DFT results

Formula & Space group & Method & Result & observed \\
\hline
Ag$_2$Al & No. 62 & a learned potential, quasi-harmonic to first order, on a structure that the potential relaxed and DFT didn't & α$_L$ (directional avg., 300 K, ML potential) 18.4 10⁻⁶/K; Grüneisen parameter γ at 300 K (MLIP) 2.41; thermal pressure coefficient at 300 K from a machine-learning potential 5.86 MPa/K; linear thermal expansion coefficient along the a axis at 300 K from a machine-learning potential 22.6 10⁻⁶/K; α$_b$ (300 K, MLIP) 14.4 10⁻⁶/K; MLIP-predicted c-axis CTE at 300 K 18.1 10⁻⁶/K & Ag2Al (P63/mmc): linear thermal expansion coefficient = 21 10⁻⁶/K (powder, along c, 298 K, X-ray diffraction); Ag2Al (hexagonal, P63/mmc): linear thermal expansion coefficient = 24 10⁻⁶/K (in the basal plane, 298 K, X-ray diffraction); Ag2Al (P63/mmc): linear thermal expansion coefficient = 23 10⁻⁶/K (293 K, polycrystalline average derived from measured a- and c-axis expansion, X-ray diffraction) \\
palladium diphosphide & No. 15 & PET-OMAD, quasi-harmonic to first order (on a structure that the potential relaxed and DFT didn't) & α$_L$ (directional avg., 300 K, ML potential) 6.0 10⁻⁶/K; mean α$_L$ (ML potential, 300–1000 K) 6.9 10⁻⁶/K; Grüneisen parameter γ at 300 K (MLIP) 0.87 & - \\
BaZn$_2$Ge$_2$O$_7$ & No. 63 & a learned potential, quasi-harmonic to first order, on a structure that the potential relaxed and DFT didn't & α$_L$ (directional avg., 300 K, ML potential) 1.1 10⁻⁶/K; mean α$_L$ (ML potential, 300–1000 K) 2.3 10⁻⁶/K; Grüneisen parameter γ at 300 K (MLIP) 0.14; thermal pressure coefficient at 300 K from a machine-learning potential 0.30 MPa/K; linear thermal expansion coefficient along the a axis at 300 K from a machine-learning potential 6.2 10⁻⁶/K; α$_b$ (300 K, MLIP) -15.7 10⁻⁶/K & - \\
SrTmPb & I4/mmm & PET-OMat, quasi-harmonic to first order (on a structure that the potential relaxed and DFT didn't) & α$_L$ (directional avg., 300 K, ML potential) 16.5 10⁻⁶/K; linear thermal expansion coefficient along the a axis at 300 K from a machine-learning potential 9.5 10⁻⁶/K; α$_b$ (300 K, MLIP) 9.5 10⁻⁶/K; MLIP-predicted c-axis CTE at 300 K 30.5 10⁻⁶/K & - \\
ScF3 & Fd-3m & PET-OMAD, quasi-harmonic to first order (on a structure that the potential relaxed and DFT didn't) & α$_L$ (directional avg., 300 K, ML potential) -3.5 10⁻⁶/K; mean α$_L$ (ML potential, 300–1000 K) -1.9 10⁻⁶/K; Grüneisen parameter γ at 300 K (MLIP) -0.28; linear thermal expansion coefficient along the a axis at 300 K from a machine-learning potential -3.5 10⁻⁶/K; α$_b$ (300 K, MLIP) -3.5 10⁻⁶/K; MLIP-predicted c-axis CTE at 300 K -3.5 10⁻⁶/K & ScF3 (cubic ReO3-type, Pm-3m): linear thermal expansion coefficient = -3.4 10⁻⁶/K (powder, 295 to 800 K, temperature-dependent X-ray diffraction); ScF3 (cubic, Pm-3m): linear thermal expansion coefficient = -3.88 10⁻⁶/K (powder, 325 to 675 K) \\
NaCu5S3 & P6322 & a learned potential, quasi-harmonic to first order, on a structure that the potential relaxed and DFT didn't & α$_L$ (directional avg., 300 K, ML potential) 28.4 10⁻⁶/K; Grüneisen parameter γ at 300 K (MLIP) 1.23; thermal pressure coefficient at 300 K from a machine-learning potential 2.88 MPa/K; linear thermal expansion coefficient along the a axis at 300 K from a machine-learning potential 33.8 10⁻⁶/K; α$_b$ (300 K, MLIP) 33.8 10⁻⁶/K; MLIP-predicted c-axis CTE at 300 K 17.5 10⁻⁶/K & - \\
foordite tin niobate & - & a learned potential, quasi-harmonic to first order, on a structure that the potential relaxed and DFT didn't & α$_L$ (directional avg., 300 K, ML potential) 5.9 10⁻⁶/K; mean α$_L$ (ML potential, 300–1000 K) 6.9 10⁻⁶/K; Grüneisen parameter γ at 300 K (MLIP) 0.77; thermal pressure coefficient at 300 K from a machine-learning potential 1.93 MPa/K & - \\
antiperovskite Dy$_3$InN & - & a learned potential, quasi-harmonic to first order, on a structure that the potential relaxed and DFT didn't & α$_L$ (directional avg., 300 K, ML potential) 8.3 10⁻⁶/K; mean α$_L$ (ML potential, 300–1000 K) 8.9 10⁻⁶/K; Grüneisen parameter γ at 300 K (MLIP) 1.35; thermal pressure coefficient at 300 K from a machine-learning potential 2.39 MPa/K; linear thermal expansion coefficient along the a axis at 300 K from a machine-learning potential 8.3 10⁻⁶/K; α$_b$ (300 K, MLIP) 8.3 10⁻⁶/K & - \\
PrOs$_2$B$_2$ & No. 70 & PET-OMat, quasi-harmonic to first order (on a structure that the potential relaxed and DFT didn't) & α$_L$ (directional avg., 300 K, ML potential) 3.1 10⁻⁶/K; mean α$_L$ (ML potential, 300–1000 K) 4.0 10⁻⁶/K; Grüneisen parameter γ at 300 K (MLIP) 0.76; linear thermal expansion coefficient along the a axis at 300 K from a machine-learning potential 11.4 10⁻⁶/K; α$_b$ (300 K, MLIP) 0.4 10⁻⁶/K; MLIP-predicted c-axis CTE at 300 K -2.4 10⁻⁶/K & - \\
Zr$_3$Mo$_2$Al$_3$B & No. 193 & a learned potential, quasi-harmonic to first order, on a structure that the potential relaxed and DFT didn't & α$_L$ (directional avg., 300 K, ML potential) 6.1 10⁻⁶/K; mean α$_L$ (ML potential, 300–1000 K) 6.7 10⁻⁶/K; Grüneisen parameter γ at 300 K (MLIP) 1.27; thermal pressure coefficient at 300 K from a machine-learning potential 2.78 MPa/K; linear thermal expansion coefficient along the a axis at 300 K from a machine-learning potential 7.4 10⁻⁶/K; α$_b$ (300 K, MLIP) 7.4 10⁻⁶/K & - \\
LiRh2P & Fm-3m & a learned potential, quasi-harmonic to first order, on a structure that the potential relaxed and DFT didn't & α$_L$ (directional avg., 300 K, ML potential) 11.8 10⁻⁶/K; mean α$_L$ (ML potential, 300–1000 K) 12.8 10⁻⁶/K; Grüneisen parameter γ at 300 K (MLIP) 2.40; thermal pressure coefficient at 300 K from a machine-learning potential 7.33 MPa/K; linear thermal expansion coefficient along the a axis at 300 K from a machine-learning potential 11.8 10⁻⁶/K; α$_b$ (300 K, MLIP) 11.8 10⁻⁶/K & - \\
NbP$_4$ & No. 15 & a learned potential, quasi-harmonic to first order, on a structure that the potential relaxed and DFT didn't & α$_L$ (directional avg., 300 K, ML potential) 5.2 10⁻⁶/K; mean α$_L$ (ML potential, 300–1000 K) 6.1 10⁻⁶/K; Grüneisen parameter γ at 300 K (MLIP) 1.00; thermal pressure coefficient at 300 K from a machine-learning potential 2.00 MPa/K & - \\
layered LiCoO2 & R-3m & a learned potential, quasi-harmonic to first order, on a structure that the potential relaxed and DFT didn't & α$_L$ (directional avg., 300 K, ML potential) 11.2 10⁻⁶/K; Grüneisen parameter γ at 300 K (MLIP) 1.40; thermal pressure coefficient at 300 K from a machine-learning potential 5.09 MPa/K; linear thermal expansion coefficient along the a axis at 300 K from a machine-learning potential 8.0 10⁻⁶/K; α$_b$ (300 K, MLIP) 8.0 10⁻⁶/K; MLIP-predicted c-axis CTE at 300 K 17.6 10⁻⁶/K & linear thermal expansion coefficient = 13 10⁻⁶/K (polycrystal, 95% dense, 323 to 673 K, dilatometry) \\
Ca$_2$Pt$_2$In & No. 127 & PET-OMAD, quasi-harmonic to first order (on a structure that the potential relaxed and DFT didn't) & α$_L$ (directional avg., 300 K, ML potential) 13.6 10⁻⁶/K; linear thermal expansion coefficient along the a axis at 300 K from a machine-learning potential 6.8 10⁻⁶/K; α$_b$ (300 K, MLIP) 6.8 10⁻⁶/K; MLIP-predicted c-axis CTE at 300 K 27.0 10⁻⁶/K & - \\
MoAg$_4$Zn$_5$ & No. 123 & a learned potential, quasi-harmonic to first order, on a structure that the potential relaxed and DFT didn't & α$_L$ (directional avg., 300 K, ML potential) 17.3 10⁻⁶/K; Grüneisen parameter γ at 300 K (MLIP) 2.31; thermal pressure coefficient at 300 K from a machine-learning potential 6.05 MPa/K; linear thermal expansion coefficient along the a axis at 300 K from a machine-learning potential 14.3 10⁻⁶/K; α$_b$ (300 K, MLIP) 14.3 10⁻⁶/K; MLIP-predicted c-axis CTE at 300 K 23.2 10⁻⁶/K & - \\
MgTcSb & P4/nmm & a learned potential, quasi-harmonic to first order, on a structure that the potential relaxed and DFT didn't & α$_L$ (directional avg., 300 K, ML potential) 8.3 10⁻⁶/K; Grüneisen parameter γ at 300 K (MLIP) 1.21; thermal pressure coefficient at 300 K from a machine-learning potential 2.36 MPa/K; linear thermal expansion coefficient along the a axis at 300 K from a machine-learning potential 2.5 10⁻⁶/K; α$_b$ (300 K, MLIP) 2.5 10⁻⁶/K; MLIP-predicted c-axis CTE at 300 K 19.9 10⁻⁶/K & - \\
palladium monogermanide & No. 62 & a learned potential, quasi-harmonic to first order, on a structure that the potential relaxed and DFT didn't & α$_L$ (directional avg., 300 K, ML potential) 11.3 10⁻⁶/K; Grüneisen parameter γ at 300 K (MLIP) 1.95; thermal pressure coefficient at 300 K from a machine-learning potential 4.89 MPa/K; linear thermal expansion coefficient along the a axis at 300 K from a machine-learning potential 17.9 10⁻⁶/K; α$_b$ (300 K, MLIP) -4.6 10⁻⁶/K; MLIP-predicted c-axis CTE at 300 K 20.5 10⁻⁶/K & - \\
Li$_2$LaSe$_2$I & No. 164 & a learned potential, quasi-harmonic to first order, on a structure that the potential relaxed and DFT didn't & α$_L$ (directional avg., 300 K, ML potential) 29.9 10⁻⁶/K; Grüneisen parameter γ at 300 K (MLIP) 1.97; thermal pressure coefficient at 300 K from a machine-learning potential 3.04 MPa/K; linear thermal expansion coefficient along the a axis at 300 K from a machine-learning potential 25.9 10⁻⁶/K; α$_b$ (300 K, MLIP) 25.9 10⁻⁶/K; MLIP-predicted c-axis CTE at 300 K 37.8 10⁻⁶/K & - \\
BeB2C2 & Cc & a learned potential, quasi-harmonic to first order, on a structure that the potential relaxed and DFT didn't & α$_L$ (directional avg., 300 K, ML potential) 3.8 10⁻⁶/K; mean α$_L$ (ML potential, 300–1000 K) 6.3 10⁻⁶/K; Grüneisen parameter γ at 300 K (MLIP) 0.66; thermal pressure coefficient at 300 K from a machine-learning potential 1.55 MPa/K & - \\
Mg2Ir5ZnB2 & P4/mbm & a learned potential, quasi-harmonic to first order, on a structure that the potential relaxed and DFT didn't & α$_L$ (directional avg., 300 K, ML potential) 8.3 10⁻⁶/K; mean α$_L$ (ML potential, 300–1000 K) 9.1 10⁻⁶/K; Grüneisen parameter γ at 300 K (MLIP) 1.96; thermal pressure coefficient at 300 K from a machine-learning potential 5.50 MPa/K; linear thermal expansion coefficient along the a axis at 300 K from a machine-learning potential 8.7 10⁻⁶/K; α$_b$ (300 K, MLIP) 8.7 10⁻⁶/K & - \\
LiCo$_2$CrO$_4$ & No. 65 & a learned potential, quasi-harmonic to first order, on a structure that the potential relaxed and DFT didn't & α$_L$ (directional avg., 300 K, ML potential) 11.1 10⁻⁶/K; mean α$_L$ (ML potential, 300–1000 K) 12.9 10⁻⁶/K; Grüneisen parameter γ at 300 K (MLIP) 1.54; thermal pressure coefficient at 300 K from a machine-learning potential 5.44 MPa/K; linear thermal expansion coefficient along the a axis at 300 K from a machine-learning potential 9.8 10⁻⁶/K; α$_b$ (300 K, MLIP) 13.5 10⁻⁶/K & - \\
LiMgGa$_4$ & No. 187 & PET-OMAD, quasi-harmonic to first order (on a structure that the potential relaxed and DFT didn't) & α$_L$ (directional avg., 300 K, ML potential) 27.7 10⁻⁶/K; linear thermal expansion coefficient along the a axis at 300 K from a machine-learning potential 16.3 10⁻⁶/K; α$_b$ (300 K, MLIP) 16.3 10⁻⁶/K; MLIP-predicted c-axis CTE at 300 K 50.6 10⁻⁶/K & - \\
YNiGe$_2$ & No. 63 & PET-OMAD, quasi-harmonic to first order (on a structure that the potential relaxed and DFT didn't) & α$_L$ (directional avg., 300 K, ML potential) 12.9 10⁻⁶/K; Grüneisen parameter γ at 300 K (MLIP) 1.74; linear thermal expansion coefficient along the a axis at 300 K from a machine-learning potential 13.3 10⁻⁶/K; α$_b$ (300 K, MLIP) 28.4 10⁻⁶/K; MLIP-predicted c-axis CTE at 300 K -3.1 10⁻⁶/K & - \\
HoCoPd8 & P4/m & a learned potential, quasi-harmonic to first order, on a structure that the potential relaxed and DFT didn't & α$_L$ (directional avg., 300 K, ML potential) 12.2 10⁻⁶/K; mean α$_L$ (ML potential, 300–1000 K) 12.6 10⁻⁶/K; Grüneisen parameter γ at 300 K (MLIP) 2.26; thermal pressure coefficient at 300 K from a machine-learning potential 5.89 MPa/K; linear thermal expansion coefficient along the a axis at 300 K from a machine-learning potential 11.0 10⁻⁶/K; α$_b$ (300 K, MLIP) 11.0 10⁻⁶/K & - \\
DyMgPb & No. 139 & PET-OMat, quasi-harmonic to first order (on a structure that the potential relaxed and DFT didn't) & α$_L$ (directional avg., 300 K, ML potential) 13.9 10⁻⁶/K; Grüneisen parameter γ at 300 K (MLIP) 1.49; linear thermal expansion coefficient along the a axis at 300 K from a machine-learning potential 10.6 10⁻⁶/K; α$_b$ (300 K, MLIP) 10.6 10⁻⁶/K; MLIP-predicted c-axis CTE at 300 K 20.4 10⁻⁶/K & - \\
LuNi$_2$In & No. 225 & a learned potential, quasi-harmonic to first order, on a structure that the potential relaxed and DFT didn't & α$_L$ (directional avg., 300 K, ML potential) 13.6 10⁻⁶/K; mean α$_L$ (ML potential, 300–1000 K) 14.0 10⁻⁶/K; Grüneisen parameter γ at 300 K (MLIP) 1.92; thermal pressure coefficient at 300 K from a machine-learning potential 4.76 MPa/K; linear thermal expansion coefficient along the a axis at 300 K from a machine-learning potential 13.6 10⁻⁶/K; α$_b$ (300 K, MLIP) 13.6 10⁻⁶/K & - \\
HfZr$_2$ & No. 191 & PET-OMAD, quasi-harmonic to first order (on a structure that the potential relaxed and DFT didn't) & α$_L$ (directional avg., 300 K, ML potential) 9.5 10⁻⁶/K; mean α$_L$ (ML potential, 300–1000 K) 9.6 10⁻⁶/K; Grüneisen parameter γ at 300 K (MLIP) 1.41; linear thermal expansion coefficient along the a axis at 300 K from a machine-learning potential 10.7 10⁻⁶/K; α$_b$ (300 K, MLIP) 10.7 10⁻⁶/K; MLIP-predicted c-axis CTE at 300 K 6.9 10⁻⁶/K & - \\
Li$_7$Mn$_2$O$_6$F$_3$ & No. 162 & a learned potential, quasi-harmonic to first order, on a structure that the potential relaxed and DFT didn't & α$_L$ (directional avg., 300 K, ML potential) 19.8 10⁻⁶/K; Grüneisen parameter γ at 300 K (MLIP) 1.58; thermal pressure coefficient at 300 K from a machine-learning potential 6.04 MPa/K; linear thermal expansion coefficient along the a axis at 300 K from a machine-learning potential 17.1 10⁻⁶/K; α$_b$ (300 K, MLIP) 17.1 10⁻⁶/K; MLIP-predicted c-axis CTE at 300 K 25.3 10⁻⁶/K & - \\
Na$_2$Mo$_3$As$_3$ & No. 187 & a learned potential, quasi-harmonic to first order, on a structure that the potential relaxed and DFT didn't & α$_L$ (directional avg., 300 K, ML potential) 20.5 10⁻⁶/K; Grüneisen parameter γ at 300 K (MLIP) 1.15; thermal pressure coefficient at 300 K from a machine-learning potential 2.17 MPa/K; linear thermal expansion coefficient along the a axis at 300 K from a machine-learning potential 22.4 10⁻⁶/K; α$_b$ (300 K, MLIP) 22.4 10⁻⁶/K; MLIP-predicted c-axis CTE at 300 K 16.9 10⁻⁶/K & - \\
Pd$_5$Ga$_3$ & No. 65 & a learned potential, quasi-harmonic to first order, on a structure that the potential relaxed and DFT didn't & α$_L$ (directional avg., 300 K, ML potential) 14.3 10⁻⁶/K; Grüneisen parameter γ at 300 K (MLIP) 2.63; thermal pressure coefficient at 300 K from a machine-learning potential 7.26 MPa/K; linear thermal expansion coefficient along the a axis at 300 K from a machine-learning potential 21.0 10⁻⁶/K; α$_b$ (300 K, MLIP) 6.1 10⁻⁶/K; MLIP-predicted c-axis CTE at 300 K 15.9 10⁻⁶/K & - \\
lanthanum hexaboride & No. 221 & PET-MAD, quasi-harmonic to first order (on a structure that the potential relaxed and DFT didn't) & α$_L$ (directional avg., 300 K, ML potential) 8.8 10⁻⁶/K; mean α$_L$ (ML potential, 300–1000 K) 11.3 10⁻⁶/K; Grüneisen parameter γ at 300 K (MLIP) 1.41; linear thermal expansion coefficient along the a axis at 300 K from a machine-learning potential 8.8 10⁻⁶/K; α$_b$ (300 K, MLIP) 8.8 10⁻⁶/K; MLIP-predicted c-axis CTE at 300 K 8.8 10⁻⁶/K & linear thermal expansion coefficient = 6.4 10⁻⁶/K (mean from 293 K to between 773 and 1073 K, X-ray lattice constants), linear thermal expansion coefficient = 6.4 10⁻⁶/K (293 to 1073 K) \\
SmDyCuCoO6 & R3 & a learned potential, quasi-harmonic to first order, on a structure that the potential relaxed and DFT didn't & α$_L$ (directional avg., 300 K, ML potential) 9.3 10⁻⁶/K; mean α$_L$ (ML potential, 300–1000 K) 11.4 10⁻⁶/K; Grüneisen parameter γ at 300 K (MLIP) 1.43; thermal pressure coefficient at 300 K from a machine-learning potential 4.47 MPa/K; linear thermal expansion coefficient along the a axis at 300 K from a machine-learning potential 6.8 10⁻⁶/K; α$_b$ (300 K, MLIP) 6.8 10⁻⁶/K & - \\